1. Cu2CaSr3O6 (Cm), at 300 K: r²SCAN lattice thermal conductivity 5.7 W/(m K), phonon thermal conductivity of the isotopically pure crystal 5.7 W/(m K), κ_lat (grain size 100 nm) 4.0 W/(m K), phonon thermal diffusivity 2.2 mm²/s, ρc_v 2.53 MJ/(m³ K), heat-capacity-weighted phonon–phonon linewidth in per cent of frequency 2.5
2. InTbO3 (P6_3cm), at 600 K: r²SCAN lattice thermal conductivity 6.2 W/(m K), phonon thermal conductivity of the isotopically pure crystal 6.2 W/(m K), κ_lat (grain size 100 nm) 3.8 W/(m K), phonon thermal diffusivity 2.2 mm²/s, ρc_v 2.77 MJ/(m³ K), heat-capacity-weighted phonon–phonon linewidth in per cent of frequency 4.0
3. CuLa3SiSe7 (P6_3), at 300 K: r2SCAN+rVV10 lattice thermal conductivity along the a axis 1.7 W/(m K), lattice thermal conductivity along the b axis 1.7 W/(m K), phonon thermal conductivity parallel to c 2.2 W/(m K)
4. Ba2YbSbO6 (Fm-3m), at 600 K: r²SCAN lattice thermal conductivity 2.7 W/(m K), phonon thermal conductivity of the isotopically pure crystal 2.7 W/(m K), κ_lat (grain size 100 nm) 2.3 W/(m K), phonon thermal diffusivity 1.0 mm²/s, ρc_v 2.66 MJ/(m³ K), heat-capacity-weighted phonon–phonon linewidth in per cent of frequency 4.8
5. Ga3AsTeSe2 (Cm), at 600 K: r2SCAN+rVV10 lattice thermal conductivity along the a axis 2.8 W/(m K), lattice thermal conductivity along the b axis 3.8 W/(m K), phonon thermal conductivity parallel to c 2.7 W/(m K)
6. Gd2OSe2 (Pnma), at 600 K: r²SCAN lattice thermal conductivity along the a axis 0.71 W/(m K), lattice thermal conductivity along the b axis 2.5 W/(m K), phonon thermal conductivity parallel to c 1.3 W/(m K)
7. CaSr2Te3 (P-3m1), at 600 K: r2SCAN+rVV10 lattice thermal conductivity along the a axis 3.0 W/(m K), lattice thermal conductivity along the b axis 3.0 W/(m K), phonon thermal conductivity parallel to c 3.1 W/(m K)
8. InTe (P-6m2), at 300 K: r2SCAN+rVV10 lattice thermal conductivity along the a axis 7.1 W/(m K), lattice thermal conductivity along the b axis 7.1 W/(m K), phonon thermal conductivity parallel to c 1.1 W/(m K) [experiment: InTe (I4/mcm): thermal conductivity 0.5 W/(m K) (300 K, lattice part, approximate), thermal conductivity 1.2 W/(m K) (single crystal, along c, 300 K, less the electrons' part, PPMS thermal transport option)]
9. bradleyite (Na3MgCO7P), at 300 K: r²SCAN lattice thermal conductivity 1.8 W/(m K), phonon thermal conductivity of the isotopically pure crystal 1.8 W/(m K), κ_lat (grain size 100 nm) 1.7 W/(m K), phonon thermal diffusivity 0.74 mm²/s, ρc_v 2.49 MJ/(m³ K)
10. SmCsSiS4 (P2_12_12_1), at 300 K: r2SCAN+rVV10 lattice thermal conductivity 1.0 W/(m K), phonon thermal conductivity of the isotopically pure crystal 1.0 W/(m K), κ_lat (grain size 100 nm) 0.82 W/(m K), phonon thermal diffusivity 0.74 mm²/s, ρc_v 1.36 MJ/(m³ K), heat-capacity-weighted phonon–phonon linewidth in per cent of frequency 2.0
11. Al4Bi2BaO12 (I4/m), at 300 K: r²SCAN lattice thermal conductivity along the a axis 5.0 W/(m K), lattice thermal conductivity along the b axis 5.0 W/(m K), phonon thermal conductivity parallel to c 6.0 W/(m K)
12. GeAsP (C2), at 600 K: r2SCAN+rVV10 lattice thermal conductivity 7.1 W/(m K), phonon thermal conductivity of the isotopically pure crystal 7.2 W/(m K), κ_lat (grain size 100 nm) 3.4 W/(m K), phonon thermal diffusivity 4.5 mm²/s, ρc_v 1.59 MJ/(m³ K), heat-capacity-weighted phonon–phonon linewidth in per cent of frequency 1.4
13. MoBa2O3F4 (Cc), at 300 K: r²SCAN lattice thermal conductivity 1.2 W/(m K), phonon thermal conductivity of the isotopically pure crystal 1.2 W/(m K), κ_lat (grain size 100 nm) 1.1 W/(m K), phonon thermal diffusivity 0.56 mm²/s, ρc_v 2.22 MJ/(m³ K), heat-capacity-weighted phonon–phonon linewidth in per cent of frequency 4.9
14. MnZn4S5 (P3m1), at 300 K: r²SCAN lattice thermal conductivity 19 W/(m K), phonon thermal conductivity of the isotopically pure crystal 20 W/(m K), κ_lat (grain size 100 nm) 7.0 W/(m K), phonon thermal diffusivity 10 mm²/s, ρc_v 1.88 MJ/(m³ K), heat-capacity-weighted phonon–phonon linewidth in per cent of frequency 1.8
15. Sr3SF3 (R-3), at 300 K: r²SCAN lattice thermal conductivity along the a axis 3.8 W/(m K), lattice thermal conductivity along the b axis 3.8 W/(m K), phonon thermal conductivity parallel to c 3.9 W/(m K)
16. SrSF (Cmce), at 300 K: r²SCAN lattice thermal conductivity along the a axis 3.0 W/(m K), lattice thermal conductivity along the b axis 3.9 W/(m K), phonon thermal conductivity parallel to c 4.0 W/(m K)
17. SmKTe2 (R-3m), at 300 K: r2SCAN+rVV10 lattice thermal conductivity along the a axis 3.5 W/(m K), lattice thermal conductivity along the b axis 3.5 W/(m K), phonon thermal conductivity parallel to c 1.9 W/(m K)
18. ZrHf2Mg3N6 (C2/m), at 300 K: r²SCAN lattice thermal conductivity 12 W/(m K), phonon thermal conductivity of the isotopically pure crystal 13 W/(m K), κ_lat (grain size 100 nm) 6.8 W/(m K), phonon thermal diffusivity 4.4 mm²/s, ρc_v 2.79 MJ/(m³ K), heat-capacity-weighted phonon–phonon linewidth in per cent of frequency 2.0
19. CrN2 (P-6m2), at 600 K: r²SCAN lattice thermal conductivity along the a axis 75 W/(m K), lattice thermal conductivity along the b axis 75 W/(m K), phonon thermal conductivity parallel to c 100 W/(m K)
20. SrLiBO3 (P2_1/c), at 300 K: r²SCAN lattice thermal conductivity along the a axis 2.4 W/(m K), lattice thermal conductivity along the b axis 3.6 W/(m K), phonon thermal conductivity parallel to c 2.8 W/(m K)
21. BaC2O2N2 (R-3c), at 600 K: r²SCAN lattice thermal conductivity along the a axis 0.98 W/(m K), lattice thermal conductivity along the b axis 0.98 W/(m K), phonon thermal conductivity parallel to c 0.69 W/(m K)
22. Sm4N2S3 (C2/m), at 300 K: r²SCAN lattice thermal conductivity 7.1 W/(m K), phonon thermal conductivity of the isotopically pure crystal 7.3 W/(m K), κ_lat (grain size 100 nm) 4.3 W/(m K), phonon thermal diffusivity 4.4 mm²/s, ρc_v 1.60 MJ/(m³ K), heat-capacity-weighted phonon–phonon linewidth in per cent of frequency 1.0
23. MnSr2S3 (Pnma), at 300 K: r²SCAN lattice thermal conductivity along the a axis 1.9 W/(m K), lattice thermal conductivity along the b axis 3.0 W/(m K), phonon thermal conductivity parallel to c 1.4 W/(m K)
24. GaMgF5 (C222_1), at 600 K: r²SCAN lattice thermal conductivity 3.1 W/(m K), phonon thermal conductivity of the isotopically pure crystal 3.1 W/(m K), κ_lat (grain size 100 nm) 2.6 W/(m K), phonon thermal diffusivity 0.86 mm²/s, ρc_v 3.57 MJ/(m³ K), heat-capacity-weighted phonon–phonon linewidth in per cent of frequency 4.7